First-principles data

| compound | symmetry | case | experiment | method | remark | result |
|---|---|---|---|---|---|---|
| rhombohedral GeBi2Se4 | #160 | - | - | vdW-DF3-opt2 | - | volume per atom 27.8 Å3/atom |
| orthorhombic Zn3Zr3Sc2 | #71 | - | - | r2SCAN meta-GGA | - | interband imaginary permittivity ε″ at 0.5 eV 37; interband imaginary permittivity ε″ at 0.75 eV 35; interband imaginary permittivity ε″ at 1 eV 33; interband imaginary permittivity ε″ at 1.25 eV 31; interband imaginary permittivity ε″ at 1.5 eV 26; interband imaginary permittivity ε″ at 2 eV 25 |
| tilasite (CaMgAsO4F) | - | Mo_As | - | r²SCAN with HSE06 band edges | - | zero-phonon line (ZPL) for hole capture at q = 0 4.55 eV; Franck–Condon relaxation energy on hole trapping by the 0 charge state 1.63 eV; mean phonon energy ħω for hole capture at q = 0 77 meV; Huang–Rhys factor (lower bound) for hole capture in the 0 charge state 21.2; PL peak position for radiative hole capture by the 0 charge state 2.92 eV |
| tetragonal Au8Mg | #139 | - | - | r2SCAN meta-GGA | - | EFG tensor eigenvalue Vzz for Mg -0.18 ×10²¹ V/m²; asymmetry parameter η of the Mg EFG tensor 0.11; magnitude of the Mg quadrupole coupling constant 0.884 MHz; highest ν_NQR(Mg) 0.265 MHz |
| monoclinic CdZnBe2S4 | #7 | - | - | HSEsol | - | computed smallest valence-to-conduction band gap at the same k-point 4.085 eV; reciprocal of the direction-averaged inverse hole effective mass 0.544 m0 |
| orthorhombic HfO2 (hafnium(IV) oxide) | #29 | S_O, under growth conditions most conducive to the defect, on the 4a site at (0.13, 0.43, 0.36) | - | r²SCAN with HSE06 band edges | further charges may be stable | formation energy at the VBM for charge state +4 -3.63 eV; formation energy at the VBM for charge state +3 -1.88 eV; formation energy at the VBM for charge state +2 -1.45 eV; formation energy at the VBM for charge state +1 0.64 eV; formation energy at the VBM for charge state 0 2.21 eV |
| zircon-type ZrSiO4 | - | N_O | - | HSE06 hybrid DFT | N_O(+5) can rearrange into a lower defect; N_O(+5) may not be converged; the host may rearrange around N_O(+5) | total magnetic moment in charge state +5 0 μB |
| ZnGa2GeN4 | I-42m | - | - | PET-OMat-S (machine-learned potential) | - | single-crystal elastic constant C44 141.1 GPa; Hill-averaged Poisson ratio 0.242; isotropic aggregate VP 7.108 km s⁻¹; aggregate shear-wave velocity VS 4.147 km s⁻¹; Debye temperature from elastic constants 602.7 K |
| monoclinic VGaCa2O6 | #14 | - | - | r2SCAN meta-GGA | - | phonon free energy at 50 K 64 meV/atom; phonon free energy at 100 K 63 meV/atom; phonon free energy at 200 K 55 meV/atom; phonon free energy at 298 K 39 meV/atom; phonon free energy at 600 K -45 meV/atom; phonon free energy at 1000 K -213 meV/atom |
| monoclinic C12H16Cs2N12O16Zn | #12 | - | - | r²SCAN+rVV10 | - | electron effective mass 2.80 m0 |
| orthorhombic Bi2O3 (bismuth sesquioxide) | #62 | - | Bi2O3 (β, tetragonal, P-421c): band gap 2.58 eV | HSE06 hybrid DFT | - | computed smallest direct gap 2.94 eV |
| triclinic V6Cu2O15(011) surface | #2 | 2 O termination above 2 Cu | - | r2SCAN meta-GGA | - | local moment on the vanadium atoms nearest the surface 0.08 μB |
| tetragonal CuRhLiSb(001) surface | #129 | - | - | DFT (PBEsol) | - | surface energy 1.05 J/m² |
| cubic Rh4YSr | #216 | - | - | r2SCAN meta-GGA | - | EFG tensor eigenvalue Vzz for Sr 0.00 ×10²¹ V/m²; EFG tensor eigenvalue Vzz for Y 0.00 ×10²¹ V/m²; EFG tensor eigenvalue Vzz for Rh -3.86 ×10²¹ V/m²; asymmetry parameter η of the Rh EFG tensor 0.00 |
| trigonal HfMoTiC3 | #156 | - | - | DFT (PBEsol) | - | lowest optical-branch frequency at the BZ center (negative for an imaginary mode) 55.58 1/cm |
| Au2InSn | P-6m2 | 3 + 3 superlattice | - | r²SCAN+D3(BJ)-ATM | - | ΔHf -0.21 eV per atom |
| orthorhombic Ba2La3Cu2CmO10 | #38 | - | - | r2SCAN meta-GGA | - | effective density of states for holes at room temperature 1.6e+20 cm^-3; ΔE to next VB (same spin) 0.10 eV; separation of the valence-band edges of the two spin channels 0.52 eV |
| tetragonal Sn3AlPd4Ca2 | #115 | - | - | r2SCAN meta-GGA | - | interband imaginary permittivity ε″ at 0.5 eV 94; interband imaginary permittivity ε″ at 0.75 eV 43; interband imaginary permittivity ε″ at 1 eV 25; interband imaginary permittivity ε″ at 1.25 eV 20; interband imaginary permittivity ε″ at 1.5 eV 15; interband imaginary permittivity ε″ at 2 eV 11 |
| t-ZrO2(001) grown on CoAl2O4(100) | - | - | - | r²SCAN+rVV10 with HSE06 band edges | - | valence band lineup (film measured from the substrate) -1.02 eV; conduction band lineup (film measured from the substrate) -0.412 eV |
| orthorhombic AlBiO3 | #26 | p-type carriers | - | r²SCAN + spin-orbit coupling | - | maximum PF/τ at room temperature 9.0 ×10¹⁰ W/(m K² s); maximum PF/τ at 600 K 26 ×10¹⁰ W/(m K² s); maximum PF/τ at 900 K 43 ×10¹⁰ W/(m K² s) |
| rhombohedral Al3Pd4La | #166 | - | - | SG4 | - | ΔHf -0.85 eV per atom |
| cubic Ag2LaCa | #225 | - | - | r2SCAN meta-GGA | without LO-TO splitting | maximum zone-center phonon frequency (no LO-TO splitting) 165 1/cm |
| hexagonal IrRhHf | #194 | - | - | r2SCAN meta-GGA | - | interband imaginary permittivity ε″ at 3 eV 21; interband imaginary permittivity ε″ at 5 eV 16 |
| monoclinic Li3TaO4 (trilithium tantalate) | #13 | - | Li3TaO4 (alloy, Fm-3m): band gap 4.65 eV | GW (G0W0 from r²SCAN) | - | computed band gap Eg 7.08 eV |
| cubic Mg3B7O13Cl | #219 | - | Mg3B7O13Cl (boracite, Pca21): density 2.94 g/cm³ | r2SCAN meta-GGA | - | E_hull 8 meV/atom; cohesive energy 6.33 eV per atom; ρ_calc 2.98 g/cm^3 |
| monoclinic Ag9Mg3Sr | #12 | - | - | r2SCAN meta-GGA | - | mean Sr Bader volume 19.5 Å3; mean Mg Bader volume 6.6 Å3; mean Ag Bader volume 24.0 Å3 |
| orthorhombic Ga5N3Se3 | #25 | - | - | r2SCAN meta-GGA | - | reflectance (589 nm) 24.34 %; refractive index n (λ = 589 nm) 2.919; imaginary refractive index (589 nm) 0.269; refractive index n (λ = 193 nm) 2.404; imaginary refractive index (193 nm) 2.066 |
| hexagonal Na12Rb2Te7 | #174 | - | - | r²SCAN+rVV10 | - | E_hull 2 meV/atom; cohesive energy 2.69 eV per atom; ρ_calc 3.41 g/cm^3; formation energy with SOC -1.125 eV per atom |
| rhombohedral InNi16La2 | #160 | - | - | r2SCAN meta-GGA | - | number of electrons in occupied 5d states per La atom 2.5; barycentre of the filled part of the La 5d band referenced to the Fermi energy -2.88 eV; number of electrons in occupied 4f states per La atom 0.3; barycentre of the filled part of the La 4f band referenced to the Fermi energy -1.84 eV; number of electrons in occupied 3d states per Ni atom 8.8; barycentre of the filled part of the Ni 3d band referenced to the Fermi energy -1.95 eV |
| orthorhombic Ba2SiS4 (barium orthothiosilicate) | #62 | - | - | diffusion Monte Carlo on cohesion (with LDA's fixed nodes, against r²SCAN) | - | DMC correction to E_coh -0.03 eV per atom |
| rhombohedral MnTl2GeCl6 | #148 | - | - | DFT (PBEsol) | not the ground state | net spin moment 0.50 μB per atom |
| orthorhombic Al2Ni2PdCu | #38 | - | - | r2SCAN meta-GGA | - | ρ_calc 7.633 g/cm^3; average nearest-neighbor distance ⟨dNN⟩ 2.518 Å; a 3.570 Å; lattice constant b 3.763 Å; unit cell dimension c 11.05 Å; average of the 12 shortest interatomic distances from the Pd site 2.590 Å |